DFT results

Calculations on MoFe2 Laves phase (space group P63/mmc) with r2SCAN yield a saturation magnetization of 1.60 T and a spin polarization at EF of 0.0 %.
With r2SCAN, we obtain for CsRbRuF6 (space group P312) a saturation magnetization of 0.11 T.
With r2SCAN, we obtain for orthorhombic La-Y-Co compound LaYCo10 (space group Pmmm) a saturation magnetization of 1.06 T and a spin polarization at EF of -62 %.
With r2SCAN, we obtain for SrLa2Co (space group R3m) a saturation magnetization of 0.027 T and a spin polarization at EF of 18 %.
With r2SCAN, we obtain for orthorhombic Ti-Fe-Ni-Rh compound TiFeNiRh (space group Pmmm) a saturation magnetization of 0.62 T and a spin polarization at EF of -79 %.
Calculations on orthorhombic Cr-Mn compound Cr3Mn5 (space group Cmmm) with r2SCAN yield a saturation magnetization of 0.14 T and a spin polarization at EF of 22 %.
With r2SCAN, we obtain for Sb5(PO4)6 (space group P1) a saturation magnetization of 0.023 T.
Calculations on orthorhombic La3PtGe2 (lanthanum platinum germanide) (space group Pnma) with r2SCAN yield a saturation magnetization of 0.065 T and a spin polarization at EF of 52 %.
Calculations on brownmillerite Sr2Mn2O5 (space group Ima2) with r²SCAN+U yield a saturation magnetization of 0.39 T.
With r2SCAN, we obtain for monoclinic V-Mo-Cr compound V6Mo3Cr (space group P21/m) a saturation magnetization of 0.035 T and a spin polarization at EF of -1 %.
Calculations on orthorhombic Sc-Ni-Al compound ScNi6Al6 (space group Immm) with r2SCAN yield a saturation magnetization of 0.032 T and a spin polarization at EF of 17 %.
Calculations on hexagonal CsScCl3 (cesium scandium chloride) (space group P63/mmc) with r²SCAN+rVV10 yield a saturation magnetization of 0.016 T and a spin polarization at EF of 45 %.
Calculations on tetragonal Ba-Ca-Mg-Cu compound BaCa2MgCu (space group P4/mmm) with r2SCAN yield a saturation magnetization of 0.037 T and a spin polarization at EF of -28 %.
Calculations on Ba6Au2Al (space group Immm) with r2SCAN yield a saturation magnetization of 0.008 T and a spin polarization at EF of -8 %.
Calculations on orthorhombic CuMnNp2O8 (copper manganese neptunium oxide) (space group Cmmm) with r2SCAN yield a saturation magnetization of 0.48 T and a spin polarization at EF of 100 %.
With r2SCAN, we obtain for orthorhombic MnFeB2 (manganese iron boride) (space group Amm2) a saturation magnetization of 1.55 T and a spin polarization at EF of -19 %. Measurements on MnFeB2 (alloy, Pnma) find a saturation moment per atom of 0.6816 μB (magnetometry).
Calculations on orthorhombic Cs2Pd2RhS4 (cesium palladium rhodium sulfide) (space group Fmmm) with r²SCAN+rVV10 yield a saturation magnetization of 0.050 T.
Calculations on hexagonal Co-Ti-Sn compound Co2TiSn (space group P63/mmc) with r2SCAN yield a saturation magnetization of 0.40 T and a spin polarization at EF of 98 %. As measured, Co2TiSn (full Heusler, Fm-3m) has a saturation moment per atom of 0.49 μB.
With r2SCAN, we obtain for tetragonal Ni-Rh-Cu compound NiRh2Cu (space group P4mm) a saturation magnetization of 0.30 T and a spin polarization at EF of 8 %.
Calculations on rhombohedral CuZnF6 (copper zinc fluoride) (space group R-3) with r2SCAN yield a saturation magnetization of 0.13 T and a spin polarization at EF of 100 %.
Calculations on orthorhombic Ta-V-Ru compound TaV6Ru5 (space group Immm) with r2SCAN yield a saturation magnetization of 0.15 T and a spin polarization at EF of 60 %.
Calculations on triclinic CuTi(PO4)2 (space group P1) with r²SCAN+U yield a saturation magnetization of 0.027 T.
Calculations on MnRh5Se8 (space group F-43m) with r2SCAN yield a saturation magnetization of 0.082 T.
With r2SCAN, we obtain for cubic Mg-Ni-Ir-Ga compound MgNiIrGa (space group F-43m) a saturation magnetization of 0.068 T and a spin polarization at EF of 30 %.